1. TiHfCP [P4/mmm, No. 123]: SevenNet-0 (machine-learned potential) enthalpy of formation -0.77 eV atom⁻¹
2. BaPtGe<sub>2</sub>As [I4mm, No. 107]: DFT (r2SCAN) ρ 8.39 g/cm3, E<sub>coh</sub> 4.41 eV atom⁻¹, DOS at E<sub>F</sub> 0.22 per eV per atom
3. PtSiSb [Pbca, No. 61]: DFT (r2SCAN) ρ 9.79 g/cm3, energy relative to the most stable decomposition products -23 meV/atom, E<sub>coh</sub> 4.82 eV atom⁻¹
4. AlB<sub>3</sub>N<sub>4</sub> [Pm, No. 6]: rev-vdW-DF2 a 4.472 Å, b-axis lattice constant 2.631 Å, cell length c 5.221 Å, ρ 3.147 g/cm3, average nearest-neighbour interatomic distance 1.543 Å, conventional unit cell angle β 97.41 deg
5. LiRhAl<sub>2</sub> [Fm-3m, No. 225]: DFT (PBEsol) V/N 13.4 Å3/atom [experiment: volume = 13.35 Å³/atom (diffraction)]
6. MnReF<sub>6</sub> [R-3, No. 148]: r²SCAN+U computed direct gap E<sub>g</sub>^dir 3.54 eV
7. hcp Sn: DFT (PBEsol) V/N 26.3 Å3/atom [experiment: Sn (I41/amd): volume = 27.05 Å³/atom (diffraction)]
8. TaWMoP<sub>3</sub> [P3m1, No. 156]: DFT (r2SCAN) wavenumber of the lowest-lying optical phonon at the Brillouin zone centre (negative if imaginary) 126.0 cm⁻¹
9. cooperite (PtS): DFT (PBEsol) wavenumber of the lowest-lying optical phonon at the Brillouin zone centre (negative if imaginary) 107.5 cm⁻¹, orientation-averaged phonon thermal conductivity at room temperature 57.70 W/m·K, basal-plane (⊥ c) lattice thermal conductivity at room temperature 58.45 W/m·K, lattice contribution to the c-axis thermal conductivity at room temperature 56.20 W/m·K, average κ<sub>L</sub> at room temperature (isotopically pure) 59.87 W/m·K
10. Cu<sub>2</sub>O(SO<sub>4</sub>) [C2/m, No. 12]: r²SCAN+D4 ρ 4.23 g/cm3, energy relative to the most stable decomposition products 20 meV/atom [experiment: density = 4.171 g/cm³ (dolerophanite, 298 K, X-ray density, X-ray diffraction)]
11. Ge, doped with 10^20.3 cm⁻³ Ga, grown at 750 °C: VASP (PBEsol with hybrid band edges) log₁₀ of the free-hole density n<sub>h</sub> in cm⁻³ 20.30, acceptor ionization energy 0.00817 eV
12. NiSc2TiO6 [R3]: r²SCAN+U enthalpy of formation -3.17 eV atom⁻¹
13. SrTiF<sub>6</sub> [Fm-3m, No. 225]: r²SCAN+U enthalpy of formation -3.89 eV atom⁻¹
14. LiCuFe2S4 [Pc]: DFT (r2SCAN) ρ 3.42 g/cm3, E<sub>coh</sub> 4.07 eV atom⁻¹
15. CsCl [P6<sub>3</sub>/mmc, No. 194]: DFT (PBEsol) arithmetic mean of the Voigt and Reuss shear moduli 2.61 GPa, Hill Young's modulus E<sub>H</sub> 7.26 GPa, ΔE relative to the CsCl-type structure 30.37 meV/atom, Poisson's ratio (Voigt–Reuss–Hill average) 0.393 [experiment: CsCl (CsCl structure, Pm-3m): shear modulus = 9.91 GPa (polycrystal, 298 K, Voigt-Reuss-Hill average of single-crystal constants, from single-crystal elastic constants); CsCl (Pm-3m): Young's modulus = 25 GPa, Poisson's ratio = 0.264 (isotropic value compiled from measured elastic data)]
16. In<sub>2</sub>AlNP<sub>2</sub> [Imm2, No. 44]: DFT (PBEsol) B<sub>0</sub> 91 GPa
17. In<sub>6</sub>P<sub>5</sub>As [C222, No. 21], -2.4% (001) biaxial strain: DFT (LDA) (remark: doubtful: the gap is so narrow that the bands may be crossed or inverted) computed E<sub>g</sub>^dir 0.102 eV
18. NaAuS<sub>2</sub> [Amm2, No. 38]: r²SCAN, of the electrons alone, at long wavelengths birefringence Δn 1.313
19. NbC [P-6m2, No. 187]: DFT (r2SCAN) ρ<sub>0λ</sub> within the basal plane 6.633 10⁻¹⁶ Ω m², c-axis resistivity–mean free path product 8.881 10⁻¹⁶ Ω m²
20. Li<sub>3</sub>AgF<sub>4</sub> [R-3m, No. 166]: SevenNet-l3i5+D3(BJ) (machine-learned potential) wavenumber of the lowest-lying optical phonon at the Brillouin zone centre (negative if imaginary) 55.55 cm⁻¹
21. BaMg [Pm-3m, No. 221]: linear response in PBEsol electron-phonon coupling constant 0.38
22. NbP [I4<sub>1</sub>md, No. 109]: PET-OMAD-S (machine-learned potential) elastic stiffness constant C<sub>44</sub> 91.41 GPa, Poisson's ratio (Voigt–Reuss–Hill average) 0.275, aggregate compressional wave velocity V<sub>P</sub> 6.757 km s⁻¹, transverse elastic wave velocity in the polycrystal 3.762 km s⁻¹, Debye temperature from elastic constants 499.4 K [experiment: C44 = 109 GPa (tetragonal non-centrosymmetric, single crystal, 77 K, ultrasound pulse-echo)]
23. Zr5RuSn2 [I4/mcm]: DFT (r2SCAN) enthalpy of formation -0.53 eV atom⁻¹
24. cubic Laves phase YNi<sub>2</sub>: DFT (PBE) ρ 7.38 g/cm3, energy relative to the most stable decomposition products 5 meV/atom, E<sub>coh</sub> 5.00 eV atom⁻¹, DOS at E<sub>F</sub> 0.44 per eV per atom
25. Na3TaNb2O9 [Amm2]: DFT (LDA) enthalpy of formation -2.95 eV atom⁻¹
26. Sr2GaTaN4 [I-4]: DFT (PBE) ρ 6.12 g/cm3, energy relative to the most stable decomposition products 95 meV/atom, E<sub>coh</sub> 5.26 eV atom⁻¹
27. Ca<sub>2</sub>BeP<sub>2</sub> [Pmmn, No. 59]: DFT (r2SCAN) computed direct gap E<sub>g</sub>^dir 0.75 eV
28. zinc-blende ZnS [F-43m], +1.6% biaxial strain in the (001) plane: rev-vdW-DF2 V/N 20.1 Å3/atom [experiment: unstrained ZnS (F-43m): volume = 19.84 Å³/atom (diffraction)]
29. GaZrTe [I4/mmm, No. 139]: DFT (r2SCAN) enthalpy of formation -0.79 eV atom⁻¹
30. SrTh2N2F4 [I4/mmm]: DFT (r2SCAN) ε<sub>∞</sub> 3.91
31. ZrMnSbN [P4/nmm, No. 129]: r²SCAN+rVV10 ρ 6.48 g/cm3, energy relative to the most stable decomposition products 231 meV/atom, E<sub>coh</sub> 5.16 eV atom⁻¹, DOS at E<sub>F</sub> 0.22 per eV per atom
32. Ta<sub>2</sub>NiBe<sub>3</sub> [P6<sub>3</sub>/mmc, No. 194]: DFT (r2SCAN) enthalpy of formation -0.28 eV atom⁻¹